r²SCAN+rVV10 run on RbNdSe2 [R-3m, no. 166] finished: occupation n_4p per Rb atom = 6.0, rubidium 4p band centre (filled states only, valence band top at zero) = -10.30 eV, occupation n_5d per Nd atom = 1.8, occupation n_4p per Se atom = 4.9, selenium 4p band centre (filled states only, valence band top at zero) = -1.33 eV
r²SCAN+rVV10 shifted to the HSE06 gap run on Sb3AsSe6 [P21/m, no. 11] finished: calculated offset of the absorption onset above the band gap = 0.19 eV, absorption threshold for vertical transitions at α = 10 μm⁻¹ = 1.37 eV, coefficient of direct absorption for 589 nm light = 31 per μm, theoretical maximum power conversion efficiency of a 0.5 μm thick solar cell from direct absorption = 8.6 %
r2SCAN meta-GGA run on CoAl3 [P63/mmc, no. 194] finished: small-sphere absorption in water over the 400–700 nm range = 8.6 μm²/μm³, small-sphere absorption in water over the 700–1350 nm range = 2.7 μm²/μm³
PET-OMat-S (machine-learned potential) run on FeCo2Ga4 [I4/mmm, no. 139], (001) plane strained biaxially by +2.4% finished: strain energy per atom = 9.621 meV/atom, average in-plane stress (tensile positive) = 4.829 GPa
DD-RSH-CAM run on RTP (rubidium titanyl phosphate), C_O, Wyck. 4a, frac. coords. 0.11 0.81 0.53 finished: transition level ε(4+/+) measured from the VBM = 4.18 eV, transition level ε(4+/+) measured down from the CBM = 2.76 eV
r2SCAN meta-GGA run on LaMg6Zn4 [P-6m2] finished: free-carrier plasma energy without interband screening = 4.60 eV, unscreened plasma energy (minimum over polarisation directions) = 4.05 eV, lowest plasmon frequency = 11.71 eV, localized surface plasmon resonance quality factor −ε1/ε2 at 633 nm = 0.61, solar absorptance of an opaque sample = 30 %, luminous transmittance T_lum for a 10 nm thin film = 19 %
r2SCAN meta-GGA run on V2RhC [P63/mmc, no. 194] finished: reflectance at 450 nm = 60 %, reflectance at 550 nm = 69 %, reflectance at 633 nm = 68 %, reflectance at 650 nm = 69 %
r2SCAN meta-GGA run on Nb9W [P21/m] finished: electronic density of states at the Fermi level N(EF) = 1.26 per eV per atom
r2SCAN meta-GGA run on P_Si at the TiSi(001)/Si(111) interface, 0.49×10¹⁴ cm⁻² (remark: the contact is strongly strained; an idealized interface; this method failed its lab check) finished: ΔE_seg (bulk Si → interface) = -1.34 eV, energy to transfer the dopant from the TiSi interior to the interface = -0.58 eV
GGA-PBEsol run on Pt7Ni4 [P-1] finished: cell volume per atom = 13.5 Å3/atom
r2SCAN meta-GGA run on Ru2MnGe [Fm-3m, no. 225] finished: ωp = 3.77 eV, root mean square (RMS) electron velocity on the Fermi surface = 3.71 ×10⁵ m/s, ρ0 × λ = 13.7 ×10⁻¹⁶ Ω m²
r2SCAN meta-GGA run on hexagonal lithium iodate finished: ion-clamped dielectric constant = 3.44, lattice contribution to the permittivity ε_latt = 4.14, index of refraction (n) = 1.85, double refraction = 0.130, normal-incidence reflectance below the band gap = 0.090, electronic polarisability = 7.15 Å³ per formula unit [experiment: electronic permittivity = 3.06 (along c, measured optical dielectric tensor), refractive index = 1.883 (hexagonal, at 633 nm), size of the birefringence = 0.15 (α, single crystal, approximate, no - ne)]